Computed values

r2SCAN predicts that Sn7Ti3AlSbO16 (space group C2/m) has a mass per unit volume of 5.45 g/cm^3 and a cohesive energy per atom of 5.33 eV atom⁻¹.

r2SCAN gives AlTb2Ge3 (space group Pnma) a Vzz(Al) of 0.98 ×10²¹ V/m², a ηQ(Al) of 0.06, an Al quadrupolar coupling magnitude of 3.48 MHz and a highest ν_NQR(Al) of 1.04 MHz.

r2SCAN gives sillimanite (Al2SiO5) a pressure coefficient of the highest-frequency mode of 4.0 cm-1/GPa, a mode gamma of the highest-energy phonon of 0.58, a minimum mode Grüneisen parameter for frequencies at or above 50 cm-1 of -1.24 and a B0 of 169 GPa. When it is measured, the bulk modulus is 170.8 GPa (sillimanite, 298 K, adiabatic, Voigt-Reuss-Hill average).

r2SCAN predicts that In2Ca4N (space group I41/amd) (remark: metallic, and in good metals electrons carry most of the heat) has an electronic thermal conductivity LσT at room temperature (Wiedemann–Franz) of 18 W/m-K, a K/G of 1.31, a P-wave velocity VP of 5.00 km/s, a S-wave velocity VS of 3.07 km/s, a mean acoustic wave velocity of 3.39 km/s, a Debye temperature θD of 346 K and a minimum phonon thermal conductivity of 0.73 W/m-K.

SOGGA predicts that Sn6V2Nb (space group C222) has a density of electronic states g(E) within roughly 0.2 eV on either side of the Fermi level of 0.650 states/eV per atom, a DOS spin polarization near EF of 33.90 % and a max. atomic spin moment ms of 0.841 μ_B.

PBEsol gives FeTaGe (space group Pnma) a volume of 13.7 Å3/atom.

PBEsol gives GaCu3Ba2 (space group Pmm2) an E_f of -0.07 eV atom⁻¹.

r²SCAN+rVV10 gives AlSr (space group P63/mmc) a reflectance at 450 nm of 46 %, a reflectance at 550 nm of 52 %, a reflectance at 633 nm of 58 % and a reflectance at 650 nm of 58 %.

r2SCAN predicts that Sn7Rh2Y3 (space group Cmmm) has a Re εr at 633 nm wavelength of 0.10 and an optical dielectric constant (imaginary part, 633 nm) of 23.

r²SCAN+rVV10 with HSE06 band edges gives the MgBr2/BiClTe vdW heterojunction (remark: this method failed a lab check: barrier for holes) an Ev(BiClTe) - Ev(MgBr2) of 2.11 eV.

r2SCAN gives GaBiLi4O6 (space group C2) an average atomic basin volume of lithium from Bader analysis of 3.1 Å^3, an average atomic basin volume of bismuth from Bader analysis of 12.0 Å^3, an average atomic basin volume of gallium from Bader analysis of 7.0 Å^3 and an average atomic basin volume of oxygen from Bader analysis of 14.2 Å^3.

SCAN0 predicts that Pb3MgTeS2Se (space group P1) has a calculated electronic band gap of 1.86 eV.

r²SCAN+rVV10 gives SrBaNa2Br6 (space group R3) an energy above the convex hull of 64 meV atom⁻¹, a cohesive energy per atom of 3.69 eV atom⁻¹ and a mass per unit volume of 3.69 g/cm^3.

r2SCAN gives Pt2Nd3 (space group R-3) (remark: 4f levels left out) a calculated E_gap with SO coupling of 0.00 eV.

r²SCAN+rVV10 shifted to the HSE06 gap predicts that C14H26AuF6N10Ni2O4P (space group P-1) has an E_onset (direct absorption, α = 1/μm) of 3.84 eV, a calculated excess of the optical onset over the energy gap of 0.00 eV, an E_onset (direct absorption, α = 10/μm) of 3.89 eV, an optical absorption coefficient for vertical transitions at a wavelength of 589 nm of 0.00 per μm and a theoretical maximum power conversion efficiency of a 0.5 μm thick solar cell from direct absorption of 0.2 %.

LDA gives Hg2SnSiAs4 (space group I-4) (+1% biaxial strain in the (001) plane) a volume of 25.6 Å3/atom.

r2SCAN predicts that Nb12Bi3Sb (space group Pmmm) has an elastic shear modulus of 74.9 GPa, a Young's modulus (Y) of 196 GPa, a Poisson ratio of 0.31, a mass per unit volume of 10.2 g/cm^3, a hydrostatic bulk modulus of 171 GPa and a universal anisotropy index A^U of 0.40.

r2SCAN gives Cu3Ni2Sr (space group Cmcm) a CIELAB lightness of 79, a color coordinate a* of 0.00, a CIE 1976 b* coordinate of 1 and a C* of 1.

r2SCAN predicts that BaIr2Ga5 (space group Immm) has a second-order elastic constant C44 of 26.5 GPa, a second-order elastic constant C55 of 26.4 GPa and a second-order elastic constant C66 of 52.4 GPa.

r2SCAN predicts that InPdZr6 (space group I4/mmm) has a bare conduction-electron plasma energy Ep of 2.90 eV, a smallest principal Drude plasma energy ħω_p of 2.19 eV, a lowest plasmon energy of 15.82 eV, a LSPR quality factor −ε′/ε″ (λ = 633 nm) of 0.29, a fraction of incident sunlight absorbed by an opaque specimen of 37 % and a luminous transmittance of a 10 nm thick film of 22 %.

r²SCAN with HSE06 band edges gives the point defect V_K in Be2Na4K2O5 (space group P42/mnm) (remark: further charges may be stable) a zero-phonon line for electron capture in charge state 0 of 2.74 eV, a reorganization energy for electron capture by the q = 0 defect of 1.02 eV, a ⟨ħω⟩ (e⁻ capture, initial q = 0) of 73 meV, a lower bound on the HR factor for electron capture at charge 0 of 13.9, a classical ΔEb for nonradiative electron capture at charge 0 of 0.73 eV and a PL peak position for radiative electron capture by the 0 charge state of 1.72 eV.

r²SCAN+U shifted to the HSE06 gap gives NiCa2PoO6 (space group P21/c) a static index of refraction (electronic only) of 2.22, a high-frequency dielectric constant of 4.93, an optical constant n at 589 nm of 2.42, a birefringence in the long-wavelength limit of 0.023, a birefringence at 589 nm of 0.028 and an E_onset (direct absorption, α = 1/μm) of 2.48 eV.

HSE06 gives CuTaO3 (space group C2/m) a calculated min. direct gap of 2.928 eV. Measurements on CuTaO3 (R-3c) find a band gap of 2.23 eV (powder, diffuse reflectance).

HSE06 gives pyrite-type SiAs2 (space group Pa-3) a unit-cell edge length a of 6.025 Å. In the lab, it shows a = 6.023 Å (diffraction).

r2SCAN predicts that Al2AgY6 (space group Immm) has a plasma energy of 1.36 eV, a square root of the mean-square Fermi velocity of 1.85 ×10⁵ m/s, a ρ·λ of 54.1 ×10⁻¹⁶ Ω m², a ħω_p,min of 1.08 eV, a Drude plasma energy (maximum over directions) of 1.59 eV and a ρλ product along the best axis of 40.4 ×10⁻¹⁶ Ω m².

r2SCAN predicts that AlB2-type ZrB2 has a total magnetic moment per atom of 0.00 μB per atom.

r2SCAN gives the (110) surface of ScF3 (space group Pm-3m) a γ_surf of 0.82 J m⁻².

r²SCAN+rVV10 gives La2CaI6 (space group C2/m) an E_f of -1.69 eV atom⁻¹.

PBE predicts that spinel Sc2ZnS4 has a unit-cell edge length a of 10.543 Å. Experiment gives it a = 10.483 Å (spinel).

r²SCAN+U predicts that WSnFeO6 (space group C2/c) has an energy separation to the next valence band of the same spin of 0.00 eV.

r²SCAN+rVV10 gives Bi5InMg6 (space group P-1) a density of states at the Fermi level of 0.31 per eV per atom.

r2SCAN gives RhMgCa2O6 (space group P21/c) a second-order elastic constant C44 of 90.4 GPa, a second-order elastic constant C55 of 74.0 GPa, a second-order elastic constant C66 of 76.4 GPa, a second-order elastic constant C15 of -3.5 GPa, a second-order elastic constant C25 of 2.1 GPa and a second-order elastic constant C35 of -3.9 GPa.